First-principles data

FeH2P2O7 (space group C2/c) by r2SCAN+U => isochoric heat capacity (50 K) 26 J/(mol K), isochoric heat capacity (100 K) 71 J/(mol K), isochoric heat capacity (200 K) 128 J/(mol K), isochoric heat capacity (298 K) 168 J/(mol K), isochoric heat capacity (600 K) 234 J/(mol K), isochoric heat capacity (1000 K) 266 J/(mol K)
zinc fluorotitanate (ZnTiF6) (space group R-3, rhombohedral) by r2SCAN meta-GGA => isochoric heat capacity (50 K) 32.8 J/(mol K), isochoric heat capacity (100 K) 82.4 J/(mol K), isochoric heat capacity (200 K) 139.2 J/(mol K), isochoric heat capacity (298 K) 164.8 J/(mol K), isochoric heat capacity (600 K) 188.8 J/(mol K), isochoric heat capacity (1000 K) 196.0 J/(mol K)
TaVO₄ (space group I4₁md, tetragonal) by r2SCAN+U => isochoric heat capacity (50 K) 13.2 J/(mol K), isochoric heat capacity (100 K) 40.8 J/(mol K), isochoric heat capacity (200 K) 87.6 J/(mol K), isochoric heat capacity (298 K) 112.2 J/(mol K), isochoric heat capacity (600 K) 138.0 J/(mol K), isochoric heat capacity (1000 K) 145.2 J/(mol K)
m-hafnium(IV) oxide (HfO2) by r2SCAN meta-GGA => isochoric heat capacity (50 K) 7.8 J/(mol K), isochoric heat capacity (100 K) 22.2 J/(mol K), isochoric heat capacity (200 K) 44.1 J/(mol K), isochoric heat capacity (298 K) 56.4 J/(mol K), isochoric heat capacity (600 K) 69.0 J/(mol K), isochoric heat capacity (1000 K) 72.6 J/(mol K) [observed: heat capacity 60.3 J/(mol K) (298.15 K, evaluated compilation)]
AlH3 (space group Fd-3m) by r2SCAN meta-GGA => isochoric heat capacity (50 K) 3.2 J/(mol K), isochoric heat capacity (100 K) 10.8 J/(mol K), isochoric heat capacity (200 K) 25.2 J/(mol K), isochoric heat capacity (298 K) 38.0 J/(mol K), isochoric heat capacity (600 K) 66.4 J/(mol K), isochoric heat capacity (1000 K) 83.2 J/(mol K) [observed: AlH3 (hexagonal, R-3c): heat capacity 9.61 cal/(mol K) (298.15 K, calorimetry)]
K2MgH4 (space group I4/mmm) by r2SCAN meta-GGA => isochoric heat capacity (50 K) 23.8 J/(mol K), isochoric heat capacity (100 K) 51.1 J/(mol K), isochoric heat capacity (200 K) 81.2 J/(mol K), isochoric heat capacity (298 K) 105.7 J/(mol K), isochoric heat capacity (600 K) 146.3 J/(mol K), isochoric heat capacity (1000 K) 163.1 J/(mol K)
chalcopyrite copper aluminium disulphide (CuAlS2) (space group I-42d, tetragonal) by r2SCAN meta-GGA => isochoric heat capacity (50 K) 20.4 J/(mol K), isochoric heat capacity (100 K) 44.8 J/(mol K), isochoric heat capacity (200 K) 74.4 J/(mol K), isochoric heat capacity (298 K) 86.0 J/(mol K), isochoric heat capacity (600 K) 96.0 J/(mol K), isochoric heat capacity (1000 K) 98.4 J/(mol K)
platinum(IV) selenide (PtSe2) (space group R-3m, rhombohedral) by r2SCAN+rVV10 => isochoric heat capacity (50 K) 19.8 J/(mol K), isochoric heat capacity (100 K) 46.8 J/(mol K), isochoric heat capacity (200 K) 65.7 J/(mol K), isochoric heat capacity (298 K) 70.5 J/(mol K), isochoric heat capacity (600 K) 73.8 J/(mol K), isochoric heat capacity (1000 K) 74.4 J/(mol K)
YAgCr₂O₈ (space group I-4m2, tetragonal) by r2SCAN meta-GGA => isochoric heat capacity (50 K) 53 J/(mol K), isochoric heat capacity (100 K) 116 J/(mol K), isochoric heat capacity (200 K) 187 J/(mol K), isochoric heat capacity (298 K) 223 J/(mol K), isochoric heat capacity (600 K) 271 J/(mol K), isochoric heat capacity (1000 K) 288 J/(mol K)
Mn3Fe2Ge3O12 (space group Ia-3d) by r2SCAN+U => isochoric heat capacity (50 K) 60 J/(mol K), isochoric heat capacity (100 K) 166 J/(mol K), isochoric heat capacity (200 K) 306 J/(mol K), isochoric heat capacity (298 K) 380 J/(mol K), isochoric heat capacity (600 K) 460 J/(mol K), isochoric heat capacity (1000 K) 484 J/(mol K)
LiBa₂GaS₄ (space group P2₁/m, monoclinic) by r2SCAN+rVV10 => isochoric heat capacity (50 K) 60.8 J/(mol K), isochoric heat capacity (100 K) 116.8 J/(mol K), isochoric heat capacity (200 K) 166.4 J/(mol K), isochoric heat capacity (298 K) 182.4 J/(mol K), isochoric heat capacity (600 K) 195.2 J/(mol K), isochoric heat capacity (1000 K) 197.6 J/(mol K)
Sr₃MoO₆ (space group R-3, rhombohedral) by r2SCAN meta-GGA => isochoric heat capacity (50 K) 37 J/(mol K), isochoric heat capacity (100 K) 94 J/(mol K), isochoric heat capacity (200 K) 168 J/(mol K), isochoric heat capacity (298 K) 203 J/(mol K), isochoric heat capacity (600 K) 235 J/(mol K), isochoric heat capacity (1000 K) 244 J/(mol K)
NiCu₇ (space group Fm-3m, cubic) by r2SCAN meta-GGA => isochoric heat capacity (50 K) 40.8 J/(mol K), isochoric heat capacity (100 K) 118.4 J/(mol K), isochoric heat capacity (200 K) 172.8 J/(mol K), isochoric heat capacity (298 K) 186.4 J/(mol K), isochoric heat capacity (600 K) 196.0 J/(mol K), isochoric heat capacity (1000 K) 198.4 J/(mol K)
Sr₂VS₄ (space group Pnn2, orthorhombic) by r2SCAN+rVV10 => isochoric heat capacity (50 K) 51.8 J/(mol K), isochoric heat capacity (100 K) 102.9 J/(mol K), isochoric heat capacity (200 K) 144.9 J/(mol K), isochoric heat capacity (298 K) 158.9 J/(mol K), isochoric heat capacity (600 K) 170.1 J/(mol K), isochoric heat capacity (1000 K) 172.9 J/(mol K)
gamma-phosphorus(V) nitride (P3N5) by r2SCAN meta-GGA => isochoric heat capacity (50 K) 3.2 J/(mol K), isochoric heat capacity (100 K) 18.4 J/(mol K), isochoric heat capacity (200 K) 63.2 J/(mol K), isochoric heat capacity (298 K) 100.8 J/(mol K), isochoric heat capacity (600 K) 160.0 J/(mol K), isochoric heat capacity (1000 K) 183.2 J/(mol K) [observed: P3N5 (phase not stated): heat capacity 149 J/(mol K) (298 K)]
Zr2FePdBi2 (space group I-42d) by r2SCAN meta-GGA => isochoric heat capacity (50 K) 48.0 J/(mol K), isochoric heat capacity (100 K) 102.0 J/(mol K), isochoric heat capacity (200 K) 134.4 J/(mol K), isochoric heat capacity (298 K) 142.8 J/(mol K), isochoric heat capacity (600 K) 147.6 J/(mol K), isochoric heat capacity (1000 K) 148.8 J/(mol K)